According to DFT (LDA), EuIrGe3 (I4mm) has a stiffness matrix element C33 of 183 GPa, a stiffness matrix element C44 of 42.5 GPa and a stiffness matrix element C66 of 46.5 GPa.
At the DFT-r2SCAN level, hexagonal Ru2Sm (P63/mmc) shows a net magnetic moment excluding 4f moments of 0.00 μB per formula unit.
According to DFT-r2SCAN, trigonal Mo2ScNaO8 (P-3m1) has an effective mass of electrons of 1.60 m_e.
At the r2SCAN+DMFT at 600 K with a fixed double counting level, tetragonal GaMn2ThGe (I4mm) (double counting: fixed, kelvin: 600) shows a magnetic-ion contribution to the states at the poorer edge of the DMFT gap (0 if there is no gap or a wide band sets it) of 0.00 %.
At the DFT-HSE06 level, the (001) surface of Ag2NiGaF7 (Imma) (ending in 4 F over Ag2Ga2, from the bulk band edges) shows a VBM depth below vacuum of 7.4 eV.
At the r2SCAN+rVV10 level, orthorhombic PdTlKBr4 (Pmmm) shows a calculated minimum vertical gap between the valence and conduction bands of 1.20 eV and a bandgap calculated with spin–orbit coupling (SOC) of 1.07 eV.
According to r2SCAN+rVV10, monoclinic NpCuBr6 (C2) has an effective mass of electrons of 9.20 m_e.
According to DFT-r2SCAN, orthorhombic Rh8La2As (Amm2) has a mean net atomic charge of La from Bader analysis of 1.61 e, a mean net atomic charge of Rh from Bader analysis of -0.38 e and a mean net atomic charge of As from Bader analysis of -0.18 e.
At the optB88-vdW level, Tl2Te3 (Cc) shows a volume per atom of 36 Å³/atom. In experiments on it, the volume is 32.91 Å³/atom (diffraction).
According to DFT-r2SCAN, CuCrTiS4 (Ima2) has a main component Vzz of the EFG tensor at Cu of -1.37 ×10²¹ V/m², an EFG asymmetry parameter η at the Cu site of 0.64, a magnitude of the Cu quadrupole coupling constant of 7.30 MHz, a highest Cu NQR frequency of 3.89 MHz, a main component Vzz of the EFG tensor at Cr of -1.14 ×10²¹ V/m² and an EFG asymmetry parameter η at the Cr site of 0.84.
At the DFT-r2SCAN level, a (001)-oriented tetragonal Pt3Sb surface (I4/mmm) (terminated by half a plane of Sb, with Pt beneath and, on the other side, terminated by half a plane of Sb, with 2 Pt beneath) shows a mean surface energy γ of 1.08 J/m² and a mean direction-averaged surface stress (tensile positive) of 1.6 N/m.
At the DFT-r2SCAN level, trigonal Pd2LaCaAs2 (P-3m1) (+3.6% uniaxial strain along [11-20]) shows an average lateral strain of -1.218 %.
According to DFT-r2SCAN, a (0001)-oriented hexagonal RaScBO3F2 surface (P-62c) has a surface energy per unit area of 0.6 J/m².
At the r2SCAN+rVV10 level, Fm-3m Rh(100) on R-3m KLaO2(10-14) shows a shortest interatomic distance across the interface of 2.09 angstrom and an interfacial dipole shift of 3.15 eV.
According to DFT-r2SCAN, hexagonal Ga2Sm (P6/mmm) has a mean imaginary part of the interband dielectric function from 800 to 2500 nm of 11.
At the r2SCAN+rVV10 level, orthorhombic CuNi2Y6 (Immm) shows a net magnetization of 0.0 μB per atom.
At the DFT-r2SCAN level, orthorhombic HfCuYS4 (Imma) shows a number of electrons in occupied 4d states per Y atom of 1.8, a number of electrons in occupied 3d states per Cu atom of 9.7, a Cu 3d-band center vs. VBM (occupied states) of -1.40 eV, a number of electrons in occupied 5d states per Hf atom of 2.6, a number of electrons in occupied 3p states per S atom of 4.7 and a S 3p-band center vs. VBM (occupied states) of -3.25 eV.
According to DFT-r2SCAN, a (001)-oriented monoclinic Nb2Ta9 surface (C2/m) (10.9 Å film) has a surface energy per unit area of 2.9 J/m².
At the r2SCAN+rVV10 level, orthorhombic Bi2ZnCaSr (Cmc21) shows a heat of formation of -0.8 eV/atom.
At the DFT-r2SCAN level, rhombohedral Ga7Rb (R-3m) (remark: metallic, and in good metals electrons carry most of the heat) shows a Pugh ratio (K/G) of 2.03, a speed of longitudinal sound waves of 3.78 km/s, a transverse speed of sound of 2.06 km/s, an average elastic wave velocity vm of 2.30 km/s, a TD of 242 K and a lower limit of lattice thermal conductivity of 0.55 W/(m·K).
According to r2SCAN with HSE06 band edges, Ca vacancy in Ca3(BO3)2 (R-3c) (in the growth that favours it most) (remark: further charges may be stable) has a defect formation energy ΔHD,q (q = +2, EF = EV) of 3.27 eV, a defect formation energy ΔHD,q (q = 0, EF = EV) of 4.52 eV, a defect formation energy ΔHD,q (q = -1, EF = EV) of 4.68 eV and a defect formation energy ΔHD,q (q = -2, EF = EV) of 6.61 eV.
According to r2SCAN+rVV10, the h-YInO3 (10-10)/cubic CdSe (100) interface has a work of separation per unit area of 1.12 J/m², a shortest interatomic distance across the interface of 2.17 angstrom and an interfacial dipole shift of -0.796 eV.
According to DFT-r2SCAN, orthorhombic IrRuO4 (Cmmm) has a Re εr at 633 nm wavelength of -1.8 and an ε2 at 633 nm of 6.2.
According to r2SCAN+rVV10 with HSE06 band edges, O substituting for Sb in tetragonal TiBa4Sb4 (P42/nmc) has a (+/0) level relative to the valence band maximum of 0.93 eV and a donor ionization energy (+/0) of 0.15 eV.
At the r2SCAN + spin-orbit coupling level, tetragonal Pd9Ni2Cr (P4/mmm) shows a mL(Ni) with spins along the c direction of 0.101 μB and a m_orb(Ni) for M ∥ a of 0.095 μB.
At the DFT-r2SCAN level, one ruthenium and one tellurium atom with their lattice sites swapped in marcasite-type RuTe2 (Pnnm) (charge: 0) shows a formation energy of a close antisite pair of 4.94 eV.
According to DFT-r2SCAN, BaTiGe3O9 (P-6c2) has a highest infrared-active longitudinal optical mode frequency of 910 1/cm.
At the DFT-r2SCAN level, hexagonal RuMg2LiH7 (P63/mmc) shows an effective mass of electrons of 0.79 m_e.
According to DFT-r2SCAN, LiVOF4 (P21/c) has a main component Vzz of the EFG tensor at Li of -0.037 ×10²¹ V/m², an EFG asymmetry parameter η at the Li site of 0.95, a magnitude of the Li quadrupole coupling constant of 0.036 MHz, a highest Li NQR frequency of 0.020 MHz, a main component Vzz of the EFG tensor at V of 1.86 ×10²¹ V/m² and an EFG asymmetry parameter η at the V site of 0.72.
At the r2SCAN shifted to the HSE06 gap level, Sr3GeN3 (R-3) shows a refractive index in the long-wavelength limit of 2.56, a high-frequency dielectric constant of 6.54, a real part of the complex refractive index at 589 nm of 2.41, an optical birefringence (λ → ∞) of 0.472, a birefringence (λ = 589 nm) of 1.098 and a direct-transition absorption onset at α = 1 × 10⁴ cm⁻¹ of 1.17 eV.
According to DFT-r2SCAN, rhombohedral Np3BaTl2O12 (R-3m) has a net magnetization of 0.1 μB per atom.
At the r2SCAN+rVV10 level, orthorhombic Pb3O5S (Cmc21) shows a mean net atomic charge of Pb from Bader analysis of 1.33 e, a mean net atomic charge of S from Bader analysis of 2.57 e and a mean net atomic charge of O from Bader analysis of -1.31 e.